{"formula": "Cd8GeSi3O16", "sg": "C222, #21", "xc": "DFT-HSE06", "volume [Å³ per atom]": 13}
{"formula": "Sc5CS4", "sg": "I4/m", "xc": "DFT-r2SCAN", "volume [Å³ per atom]": 17}
{"formula": "Pt9Ta2Mg", "sg": "P4/mmm, #123", "xc": "DFT-r2SCAN", "volume [Å³ per atom]": 16}
{"formula": "Al3In3P2Sb4", "sg": "P3m1, #156", "xc": "DFT (LDA)", "volume [Å³ per atom]": 28}
{"formula": "KCsSSe", "sg": "P3m1, #156", "xc": "DFT-HSE06", "volume [Å³ per atom]": 39}
{"formula": "Ba2Au2GaSn", "sg": "Pmc21", "case": "1 + 1 superlattice", "xc": "DFT-PBEsol", "volume [Å³ per atom]": 26}
{"formula": "MgSi0.875Ge0.125N2", "sg": "Pna21", "case": "random alloy", "xc": "DFT-r2SCAN", "volume [Å³ per atom]": 11}
{"formula": "SnAl31V64C32", "sg": "P-6m2, #187", "xc": "DFT-r2SCAN", "volume [Å³ per atom]": 12}
{"formula": "Hf3Tb4O12", "sg": "P-1, #2", "xc": "DFT-r2SCAN", "volume [Å³ per atom]": 13}
{"formula": "AuCaSrN", "sg": "Cmcm, #63", "xc": "DFT-r2SCAN", "volume [Å³ per atom]": 22}
{"formula": "FeCo5", "sg": "Cmmm, #65", "xc": "DFT-r2SCAN", "volume [Å³ per atom]": 11}
{"formula": "W2GaLiO8", "sg": "P2/c, #13", "xc": "DFT-r2SCAN", "volume [Å³ per atom]": 11}
{"formula": "PtAgTeO6", "sg": "C2/c, #15", "xc": "DFT-r2SCAN", "volume [Å³ per atom]": 13}
{"formula": "GaAgMgSe3", "sg": "Cm, #8", "xc": "DFT-PBEsol", "volume [Å³ per atom]": 25}
{"formula": "InTiZrN", "sg": "P-3m1, #164", "xc": "DFT-r2SCAN", "volume [Å³ per atom]": 16}
{"formula": "Cr11Si5", "sg": "Pm-3m, #221", "xc": "r2SCAN+rVV10", "remark": "doubtful", "volume [Å³ per atom]": 12}
{"formula": "Mo2YLaC3", "sg": "Cm, #8", "xc": "DFT-r2SCAN", "volume [Å³ per atom]": 16}
{"formula": "FeRhO6S", "sg": "P2/c, #13", "xc": "r2SCAN+U+rVV10", "volume [Å³ per atom]": 11}
{"formula": "Co2RhIr3Ru4", "sg": "C2, #5", "xc": "DFT-PBEsol", "volume [Å³ per atom]": 13}
{"formula": "Ag2Mg3Ca", "sg": "P6_3/mmc, #194", "xc": "DFT-r2SCAN", "volume [Å³ per atom]": 22}
{"formula": "AlCu5La6", "sg": "Cmmm, #65", "xc": "DFT-r2SCAN", "volume [Å³ per atom]": 25}
{"formula": "AlIn3P3Sb", "sg": "Pmm2, #25", "xc": "DFT-PBEsol", "volume [Å³ per atom]": 26}
{"formula": "BiKRb2Br6", "sg": "P2_1/c, #14", "xc": "r2SCAN+rVV10", "volume [Å³ per atom]": 37}
{"formula": "Pu2LiCs3Cl9", "sg": "P-3m1, #164", "xc": "r2SCAN+rVV10", "volume [Å³ per atom]": 31}
{"formula": "Tl4OTe", "sg": "P21/m", "xc": "r2SCAN+rVV10", "volume [Å³ per atom]": 30}
{"formula": "Ag5YSb", "sg": "P4/mmm, #123", "xc": "DFT-HSE06", "remark": "doubtful: it relaxed to a cell whose proportions differ from the given one's by over 8%", "volume [Å³ per atom]": 22}
{"formula": "HgCa2O2Cl2", "sg": "C2/m, #12", "xc": "DFT-r2SCAN", "volume [Å³ per atom]": 21}
{"formula": "Sn4Pa", "sg": "I4/m, #87", "xc": "DFT-PBEsol", "volume [Å³ per atom]": 25}
{"formula": "epsilon-NbN", "xc": "DFT-r2SCAN", "volume [Å³ per atom]": 11, "experiment": "NbN (Fm-3m): volume 10.57 Å³/atom (diffraction)"}
{"formula": "InCuAg", "sg": "I4mm, #107", "case": "-1.5% biaxial strain in the (100) plane", "xc": "DFT-r2SCAN", "volume [Å³ per atom]": 17}
{"formula": "Be3HgI8", "sg": "Cc, #9", "xc": "DFT-r2SCAN", "volume [Å³ per atom]": 76}
{"formula": "WTaB", "sg": "P4/mbm, #127", "xc": "DFT-PBEsol", "volume [Å³ per atom]": 13}